{"formula": "orthorhombic Nb2B (niobium boride)", "sg": "Cmcm", "xc": "isotropic Eliashberg theory in PBEsol", "superconducting critical temperature Tc from the isotropic Eliashberg equations [K]": 0.6}
{"formula": "rhombohedral MgNiCo3O8 (magnesium nickel cobalt oxide)", "sg": "R3m", "xc": "r²SCAN+U", "mean atomic volume [Å³/atom]": 10.2}
{"formula": "O3-sodium cobalt oxide", "xc": "GGA-PBE", "ΔEf [eV per atom]": -1.30}
{"formula": "tetragonal intermetallic MoRuRhAl", "sg": "P4mm", "xc": "GGA-PBE", "density of states N(E) averaged over approximately EF ± 0.2 eV [states/eV per atom]": 0.671, "average vF [10⁵ m/s]": 4.724}
{"formula": "AgInP2Se6", "sg": "R3", "xc": "r²SCAN+rVV10", "mean atomic volume [Å³/atom]": 24.5, "experiment": "AgInP2Se6 (P-31c): volume = 24.26 Å³/atom (diffraction)"}
{"formula": "orthorhombic Ba4NBr4F", "sg": "I222", "xc": "HSE06 under pressure (with r²SCAN+rVV10's cells and pressures)", "HSE06 minimum direct gap deformation potential dE_g^dir/d ln V [eV]": 3.33}
{"formula": "tetragonal LaBC5", "sg": "I4_1md", "xc": "r²SCAN", "magnetic moment per atom [Bohr magnetons per atom]": 0.00}
{"formula": "monoclinic bismuth(III) telluride", "sg": "C2/m", "xc": "r²SCAN+rVV10", "ΔEf [eV per atom]": -0.20, "experiment": "Bi2Te3 (R-3m): formation enthalpy = -0.16 eV/atom (298 K)"}
{"formula": "rhombohedral Mo3Te3Br", "sg": "R-3", "xc": "r²SCAN+rVV10", "mass density [g/cm3]": 6.88, "signed distance to the hull of all other phases (positive above) [meV atom⁻¹]": 7, "cohesion energy [eV per atom]": 4.24}
{"formula": "rhombohedral LaMn3Co9B6 (lanthanum manganese cobalt boride)", "sg": "R3m", "case": "transition: Curie", "xc": "PBE force theorem", "Curie-Weiss temperature ΘCW from force-theorem exchange parameters [K]": -223}
{"formula": "rhombohedral BaFeO3 (barium iron oxide)", "sg": "R3m", "xc": "r²SCAN+U", "maximum magnetic moment on an individual atom [μB]": 3.77, "Js [T]": 0.00, "magnetic energy difference ΔE = E_other − EFM (lowest-energy other order) [meV per magnetic atom]": -63, "experiment": "BaFeO3 (cubic perovskite, Pm-3m): saturation moment per atom = 0.7 μB (powder, in a saturating field, magnetisation)"}
{"formula": "hexagonal BeReN2 (beryllium rhenium nitride)", "sg": "P6_3mc", "xc": "r²SCAN", "mass density [g/cm3]": 10.63, "cohesion energy [eV per atom]": 5.60, "DOS at the Fermi level [per eV per atom]": 0.58}
{"formula": "LaNi2P2", "sg": "I4/mmm", "xc": "PET-OMat-S (machine-learned potential)", "mean atomic volume [Å³/atom]": 15.6, "experiment": "volume = 15.47 Å³/atom (diffraction)"}
{"formula": "cubic Co3NiN (cobalt nickel nitride)", "sg": "Pm-3m", "xc": "r²SCAN", "maximum magnetic moment on an individual atom [μB]": 1.61, "Js [T]": 1.31, "magnitude of the spin polarisation of the Fermi-level density of states [%]": 81, "magnetic energy difference ΔE = E_other − EFM (lowest-energy other order) [meV per magnetic atom]": 84}
{"formula": "CsAlTi2O6", "sg": "Immm", "xc": "r²SCAN+rVV10", "compression modulus [GPa]": 86}
{"formula": "hexagonal Hg3AsS4Cl", "sg": "P6_3mc", "case": "temperature: 300, bands: hse06, carriers: electrons, doping: 19", "xc": "r²SCAN's bands fitted to HSE06's (with spin-orbit coupling)", "energy gap Eg of the band structure used, at the HSE06+SOC level [eV]": 2.22}